Calculated properties

MgScNO (space group P4/mmm), at 7.5 GPa by HSE06 → theoretical direct band gap 1.919 eV
K₂SrSnS₄ (space group I4̄2m), -3% biaxial strain in the (001) plane by DD-PBE0 → theoretical direct band gap 4.042 eV
delafossite copper indium oxide (space group R3̄m), -0.75% uniaxial strain along [11-20] by HISS → theoretical direct band gap 3.697 eV, ΔE vs. the undeformed cell 0.389 meV atom⁻¹, uniaxial stress (+ tensile, − compressive) -1.246 GPa
alpha-germanium telluride, -2.4% biaxial strain in the (10-10) plane by r²SCAN0 → theoretical direct band gap 1.661 eV
Ra₃BaO₄ (space group Cmmm), on the lattice of Ra3SrO4 by HSE06 → theoretical direct band gap 2.966 eV
Ag₂SbOF₅ (space group Imm2) by AM05 → theoretical direct band gap 1.186 eV
AgNa₂BiBr₆ (space group R3) by PBEsol+D3(BJ) → theoretical direct band gap 2.650 eV
SnO (tin monoxide) (space group Pca2₁), at 2 GPa by TASK → theoretical direct band gap 3.035 eV; vs measured: SnO (P4/nmm) at ambient pressure: smallest direct gap = 2.27 eV
Sr₃Al₃Si₂SbO₁₄ (space group P321) by PBEsol → theoretical direct band gap 4.131 eV
C12H18Cd2Cl4N6Te2 (space group P-1) by LDA → theoretical direct band gap 1.829 eV
Li₃PO₄ (lithium phosphate) (space group I4̄2m) by LDA → theoretical direct band gap 6.887 eV; vs measured: Li3PO4 (Pnma): optical gap = 8.16 eV (single crystal, 293 K, optical absorption edge at K = 100 cm-1)
(100) ordered InP₀.₅As₀.₅ surface (space group Pca2₁), 10.9 Å film by HSEsol → theoretical direct band gap 1.035 eV